formula; symmetry; case; theory; remark; result; measured
NdOF; Pnma; at 300 K; r2SCAN meta-GGA; -; "lattice thermal conductivity (a) 1.9 W/(m K); lattice thermal conductivity (b) 2.5 W/(m K); lattice thermal conductivity (c) 2.5 W/(m K)"; -
GeTe₂; I4̄2d, #122; 600 K; r2SCAN+rVV10; -; "lattice thermal conductivity 0.63 W/(m K); isotopically pure lattice thermal conductivity 0.64 W/(m K); lattice thermal conductivity in 100 nm grains 0.57 W/(m K); lattice thermal diffusivity 0.52 mm²/s; isochoric heat capacity 1.21 MJ/(m³ K); heat capacity weighted anharmonic linewidth percent of frequency 3.9"; -
Sm₃AgSiS₇; P6₃, #173; 300 K; r2SCAN meta-GGA; -; "lattice thermal conductivity (a) 1.5 W/(m K); lattice thermal conductivity (b) 1.5 W/(m K); lattice thermal conductivity (c) 3.6 W/(m K)"; -
Rb₂PtC₂; P3̄m1, #164; 600 K; r2SCAN meta-GGA; -; "lattice thermal conductivity 2.9 W/(m K); isotopically pure lattice thermal conductivity 2.9 W/(m K); lattice thermal conductivity in 100 nm grains 2.7 W/(m K); lattice thermal diffusivity 2.0 mm²/s; isochoric heat capacity 1.45 MJ/(m³ K); heat capacity weighted anharmonic linewidth percent of frequency 6.6"; -
ScAlO3; P21/m; at 600 K; r2SCAN meta-GGA; -; "lattice thermal conductivity 13 W/(m K); isotopically pure lattice thermal conductivity 13 W/(m K); lattice thermal conductivity in 100 nm grains 8.7 W/(m K); lattice thermal diffusivity 4.1 mm²/s; isochoric heat capacity 3.15 MJ/(m³ K); heat capacity weighted anharmonic linewidth percent of frequency 2.5"; -
Ca2Nb2O7; P-1; at 300 K; r2SCAN meta-GGA; -; "lattice thermal conductivity 2.6 W/(m K); isotopically pure lattice thermal conductivity 2.6 W/(m K); lattice thermal conductivity in 100 nm grains 2.1 W/(m K); lattice thermal diffusivity 1.2 mm²/s; isochoric heat capacity 2.16 MJ/(m³ K); heat capacity weighted anharmonic linewidth percent of frequency 3.0"; -
MgSiF₆; R3̄, #148; 300 K; r2SCAN meta-GGA; -; "lattice thermal conductivity 7.8 W/(m K); isotopically pure lattice thermal conductivity 7.8 W/(m K); lattice thermal conductivity in 100 nm grains 5.9 W/(m K); lattice thermal diffusivity 2.9 mm²/s; isochoric heat capacity 2.71 MJ/(m³ K); heat capacity weighted anharmonic linewidth percent of frequency 1.5"; -
Sr₂Ge; Fm3̄m, #225; 300 K; r2SCAN meta-GGA; -; "lattice thermal conductivity 3.6 W/(m K); isotopically pure lattice thermal conductivity 3.6 W/(m K); lattice thermal conductivity in 100 nm grains 2.6 W/(m K); lattice thermal diffusivity 3.3 mm²/s; isochoric heat capacity 1.09 MJ/(m³ K); heat capacity weighted anharmonic linewidth percent of frequency 2.9"; -
Sr₄Al₆O₁₂Se; I4̄3m, #217; 300 K; r2SCAN meta-GGA; -; "lattice thermal conductivity 1.8 W/(m K); isotopically pure lattice thermal conductivity 1.8 W/(m K); lattice thermal conductivity in 100 nm grains 1.6 W/(m K); lattice thermal diffusivity 1.1 mm²/s; isochoric heat capacity 1.70 MJ/(m³ K); heat capacity weighted anharmonic linewidth percent of frequency 3.8"; -
CrO(SeO₄); P1̄, #2; 300 K; r2SCAN meta-GGA; -; "lattice thermal conductivity 5.0 W/(m K); isotopically pure lattice thermal conductivity 5.0 W/(m K); lattice thermal conductivity in 100 nm grains 3.8 W/(m K); lattice thermal diffusivity 2.1 mm²/s; isochoric heat capacity 2.44 MJ/(m³ K); heat capacity weighted anharmonic linewidth percent of frequency 2.6"; -
scheelite-type CaMoO4; I41/a; at 300 K; r2SCAN meta-GGA; -; "lattice thermal conductivity (a) 3.6 W/(m K); lattice thermal conductivity (b) 3.6 W/(m K); lattice thermal conductivity (c) 3.3 W/(m K)"; thermal conductivity = 3.95 W/(m K) (in the basal plane, 295 K, quoted from Flournoy and Brixner 1965), thermal conductivity = 3.8 W/(m K) (tetragonal, along c, 300 K)
BaSrMgAsP; Cmc2₁, #36; 300 K; r2SCAN+rVV10; -; "lattice thermal conductivity (a) 4.2 W/(m K); lattice thermal conductivity (b) 2.2 W/(m K); lattice thermal conductivity (c) 2.7 W/(m K)"; -
BaIn₂O₄; P2₁/m, #11; 600 K; r2SCAN meta-GGA; -; "lattice thermal conductivity (a) 3.7 W/(m K); lattice thermal conductivity (b) 3.1 W/(m K); lattice thermal conductivity (c) 2.1 W/(m K)"; -
o'-P₂O₅; -; 600 K; r2SCAN+rVV10; -; "lattice thermal conductivity 4.0 W/(m K); isotopically pure lattice thermal conductivity 4.1 W/(m K); lattice thermal conductivity in 100 nm grains 3.6 W/(m K); lattice thermal diffusivity 1.3 mm²/s; isochoric heat capacity 3.02 MJ/(m³ K); heat capacity weighted anharmonic linewidth percent of frequency 2.9"; -
cubic Co₃O₄; -; 300 K; r2SCAN+U; -; "lattice thermal conductivity 67 W/(m K); isotopically pure lattice thermal conductivity 67 W/(m K); lattice thermal conductivity in 100 nm grains 26 W/(m K); lattice thermal diffusivity 22 mm²/s; isochoric heat capacity 3.04 MJ/(m³ K); heat capacity weighted anharmonic linewidth percent of frequency 0.32"; thermal conductivity = 12.8 W/(m K)
SrCu2O3; Cmmm; at 300 K; r2SCAN meta-GGA; -; "lattice thermal conductivity (a) 12 W/(m K); lattice thermal conductivity (b) 8.4 W/(m K); lattice thermal conductivity (c) 4.2 W/(m K)"; -
marcasite-type FeSe₂; -; 300 K; r2SCAN meta-GGA; -; "lattice thermal conductivity (a) 28 W/(m K); lattice thermal conductivity (b) 25 W/(m K); lattice thermal conductivity (c) 30 W/(m K)"; thermal conductivity = 7.96 W/(m K) (polycrystal, 99.7% dense, 300 K, less the electrons' part, laser flash)
Sr₄FeRuO₈; Cmmm, #65; 300 K; r2SCAN+U; -; "lattice thermal conductivity (a) 4.2 W/(m K); lattice thermal conductivity (b) 3.9 W/(m K); lattice thermal conductivity (c) 4.2 W/(m K)"; -
wurtz-stannite Li₂CdGeO₄; -; 300 K; r2SCAN meta-GGA; -; "lattice thermal conductivity 7.0 W/(m K); isotopically pure lattice thermal conductivity 7.2 W/(m K); lattice thermal conductivity in 100 nm grains 4.2 W/(m K); lattice thermal diffusivity 2.7 mm²/s; isochoric heat capacity 2.64 MJ/(m³ K); heat capacity weighted anharmonic linewidth percent of frequency 1.7"; -
ThGeO4; I41/amd; at 600 K; r2SCAN meta-GGA; -; "lattice thermal conductivity (a) 5.2 W/(m K); lattice thermal conductivity (b) 5.2 W/(m K); lattice thermal conductivity (c) 6.0 W/(m K)"; -
Lu₂Ti₂O₇; C2/m, #12; 600 K; r2SCAN meta-GGA; -; "lattice thermal conductivity 3.0 W/(m K); isotopically pure lattice thermal conductivity 3.0 W/(m K); lattice thermal conductivity in 100 nm grains 2.4 W/(m K); lattice thermal diffusivity 1.1 mm²/s; isochoric heat capacity 2.69 MJ/(m³ K); heat capacity weighted anharmonic linewidth percent of frequency 6.3"; -
Al₂Se₃; Cc, #9; 600 K; r2SCAN+rVV10; -; "lattice thermal conductivity 3.3 W/(m K); isotopically pure lattice thermal conductivity 3.3 W/(m K); lattice thermal conductivity in 100 nm grains 2.3 W/(m K); lattice thermal diffusivity 2.0 mm²/s; isochoric heat capacity 1.63 MJ/(m³ K); heat capacity weighted anharmonic linewidth percent of frequency 1.9"; -
Ge3O4; P42/mbc; at 300 K; r2SCAN meta-GGA; -; "lattice thermal conductivity (a) 7.2 W/(m K); lattice thermal conductivity (b) 7.2 W/(m K); lattice thermal conductivity (c) 14 W/(m K)"; -
Sr7CaPd2O12; R32; at 300 K; r2SCAN meta-GGA; -; "lattice thermal conductivity (a) 3.7 W/(m K); lattice thermal conductivity (b) 3.7 W/(m K); lattice thermal conductivity (c) 4.8 W/(m K)"; -
MnV₂Se₂S₂; C2/m, #12; 300 K; r2SCAN meta-GGA; -; "lattice thermal conductivity (a) 3.0 W/(m K); lattice thermal conductivity (b) 5.0 W/(m K); lattice thermal conductivity (c) 4.1 W/(m K)"; -
CrN₂; P6̄m2, #187; 600 K; r2SCAN meta-GGA; -; "lattice thermal conductivity 83 W/(m K); isotopically pure lattice thermal conductivity 85 W/(m K); lattice thermal conductivity in 100 nm grains 48 W/(m K); lattice thermal diffusivity 19 mm²/s; isochoric heat capacity 4.43 MJ/(m³ K); heat capacity weighted anharmonic linewidth percent of frequency 0.61"; -
ZnGa₄As₄S; R3m, #160; 300 K; r2SCAN meta-GGA; -; "lattice thermal conductivity 20 W/(m K); isotopically pure lattice thermal conductivity 21 W/(m K); lattice thermal conductivity in 100 nm grains 8.4 W/(m K); lattice thermal diffusivity 12 mm²/s; isochoric heat capacity 1.73 MJ/(m³ K); heat capacity weighted anharmonic linewidth percent of frequency 1.0"; -
BeSnN₂; I4̄2d, #122; 300 K; r2SCAN meta-GGA; -; "lattice thermal conductivity (a) 27 W/(m K); lattice thermal conductivity (b) 27 W/(m K); lattice thermal conductivity (c) 25 W/(m K)"; -
YCuSnSe₃; P2₁/m, #11; 300 K; r2SCAN meta-GGA; -; "lattice thermal conductivity 1.2 W/(m K); isotopically pure lattice thermal conductivity 1.2 W/(m K); lattice thermal conductivity in 100 nm grains 0.94 W/(m K); lattice thermal diffusivity 0.73 mm²/s; isochoric heat capacity 1.63 MJ/(m³ K); heat capacity weighted anharmonic linewidth percent of frequency 5.0"; -
Gd₂ZrO₅; Cmcm, #63; 300 K; r2SCAN meta-GGA; -; "lattice thermal conductivity (a) 9.8 W/(m K); lattice thermal conductivity (b) 6.5 W/(m K); lattice thermal conductivity (c) 11 W/(m K)"; -
AuIn5Te8; C2; at 300 K; r2SCAN+rVV10; -; "lattice thermal conductivity 0.90 W/(m K); isotopically pure lattice thermal conductivity 0.90 W/(m K); lattice thermal conductivity in 100 nm grains 0.63 W/(m K); lattice thermal diffusivity 0.78 mm²/s; isochoric heat capacity 1.16 MJ/(m³ K); heat capacity weighted anharmonic linewidth percent of frequency 2.3"; -
CuCr₄GeS₈; F4̄3m, #216; 600 K; r2SCAN meta-GGA; "metallic, and in good metals electrons carry most of the heat; the lattice part leaves out scattering by electrons, so may be too high"; "lattice thermal conductivity 3.8 W/(m K); isotopically pure lattice thermal conductivity 3.8 W/(m K); lattice thermal conductivity in 100 nm grains 2.8 W/(m K); lattice thermal diffusivity 1.7 mm²/s; isochoric heat capacity 2.25 MJ/(m³ K); heat capacity weighted anharmonic linewidth percent of frequency 2.1"; -